Calculated properties

r2SCAN+U predicts that BiCuTeO6 (space group P42nm) has a formation energy relative to the convex hull of 101 meV atom⁻¹, a density of states at the Fermi energy of 0.16 per eV per atom, a γ_band of 3.33 mJ/(mol K²), a crystal density of 7.41 g/cc and a spin-orbit-corrected formation energy per atom of -0.957 eV atom⁻¹.
r2SCAN gives Ta4CuGe (space group I422) a formation energy relative to the convex hull of 0.0 meV atom⁻¹, a cohesive energy E_c of 6.86 eV atom⁻¹, a density of states at the Fermi energy of 0.51 per eV per atom, a γ_band of 7.26 mJ/(mol K²), a crystal density of 14.62 g/cc and a spin-orbit-corrected formation energy per atom of -0.262 eV atom⁻¹.
r2SCAN gives HfMn2 (space group P63/mmc) a vibrational entropy at 50 K of 6.9 J/(mol K), a vibrational entropy at 100 K of 28.5 J/(mol K), a vibrational entropy at 200 K of 67.8 J/(mol K), a vibrational entropy at 298 K of 94.8 J/(mol K), a vibrational entropy at 600 K of 145.2 J/(mol K) and a vibrational entropy at 1000 K of 183.3 J/(mol K).
When RuGa2 (Fddd) is measured, the heat capacity is 72.15 J/(mol K) (polycrystal, 300 K, laser flash). PET-OMAD-S (machine-learned potential) gives RuGa2 (space group I4/mmm) a lowest Γ-point phonon frequency excluding acoustic modes (imaginary reported as negative) of 169.8 1/cm, an average linear thermal expansion coefficient at 300 K of 11.71 ppm/K, a CTE perpendicular to c at 300 K of 6.345 ppm/K, a c-axis coefficient of thermal expansion (CTE) at 300 K of 22.44 ppm/K, a Grüneisen constant γ at 300 K of 2.075 and a C_p(300 K) of 72.09 J/(mol K).
r2SCAN gives Pd6Si2B (space group P-62m) a formation energy relative to the convex hull of 57 meV atom⁻¹, a cohesive energy E_c of 4.95 eV atom⁻¹, a density of states at the Fermi energy of 0.33 per eV per atom, a γ_band of 6.93 mJ/(mol K²) and a crystal density of 9.88 g/cc.
r2SCAN gives PdAu3Zn6 (space group P21/m, monoclinic) a formation energy relative to the convex hull of 29 meV atom⁻¹, a cohesive energy E_c of 2.58 eV atom⁻¹, a density of states at the Fermi energy of 0.26 per eV per atom, a γ_band of 6.0 mJ/(mol K²), a crystal density of 12.04 g/cc and a spin-orbit-corrected formation energy per atom of -0.269 eV atom⁻¹.
PET-MAD, harmonic, on a structure that the potential relaxed and DFT didn't gives Lu2SnO4 (space group C2/c) an upper-to-lower edge frequency ratio of the lowest phonon band gap (machine-learning potential, 1 if no gap) of 1.07, an E_ZP (ML potential) of 54.2 meV atom⁻¹ and a harmonic lattice entropy at 298 K from ML force field phonons of 170.8 J/(mol K).
As measured, Ni3In (P63/mmc) has a Sommerfeld coefficient of 51.6 mJ/(mol K²) (with the phonons' share taken from Ni₃Sn, at a low temperature, from the heat capacity, on a sintered polycrystal). PBEsol+DMFT gives Ni3In (space group Pm-3m) (-1.2% uniaxial strain along [001]) an electronic specific heat coefficient of 26.016 mJ/(mol K²).